With r2SCANh, we obtain for copper (Fm-3m) an elastic constant C11 of 189 GPa, an elastic constant C12 of 138 GPa and an elastic constant C13 of 138 GPa. As measured, it has a C11 of 168.4 GPa (cubic, single crystal, 298 K) and a C12 of 121.4 GPa (single crystal, 300 K). With PBEsol, we obtain for Ba2AuSe2Br (R-3m) (remark: doubtful: the cell is unstable against strain in DFT) an elastic constant C11 of 41.53 GPa, an elastic constant C12 of 28.27 GPa, an elastic constant C13 of 21.92 GPa, an elastic constant C33 of 34.45 GPa and an elastic constant C44 of -7.25 GPa. With r2SCAN+rVV10, we obtain for Cs2KMnF6 (Fm-3m) (remark: in the listed cell's axes, as a mean over any domains of the calculated I4/mmm structure) an elastic constant C11 of 81.6 GPa, an elastic constant C12 of 24.4 GPa, an elastic constant C13 of 24.4 GPa, an elastic constant C33 of 81.6 GPa, an elastic constant C44 of 16.0 GPa and an elastic constant C66 of 16.0 GPa. Calculations on 2H-MoSe2 (P63/mmc) with BLYP (remark: it relaxed far from the starting structure; from a calculation that gave no moduli) yield an elastic constant C11 of 79.6 GPa, an elastic constant C12 of 21.4 GPa, an elastic constant C13 of 0.0 GPa, an elastic constant C33 of 0.1 GPa, an elastic constant C44 of 0.0 GPa and an elastic constant C66 of 29.1 GPa. When MoSe2 (P63/mmc) is measured, the C11 is 191 GPa (single crystal, micro-Brillouin light scattering), the C12 is 49 GPa (single crystal, micro-Brillouin light scattering), the C33 is 54.9 GPa (femtosecond pump-probe), the C44 is 18.8 GPa (single crystal, micro-Brillouin light scattering) and the C66 is 71 GPa (single crystal, micro-Brillouin light scattering). Calculations on HfCr4Al3 (P4/mmm) with PBEsol yield an elastic constant C11 of 216.0 GPa, an elastic constant C12 of 100.2 GPa, an elastic constant C13 of 93.56 GPa, an elastic constant C33 of 209.7 GPa, an elastic constant C44 of 115.0 GPa and a Poisson's ratio (Hill average) of 0.234.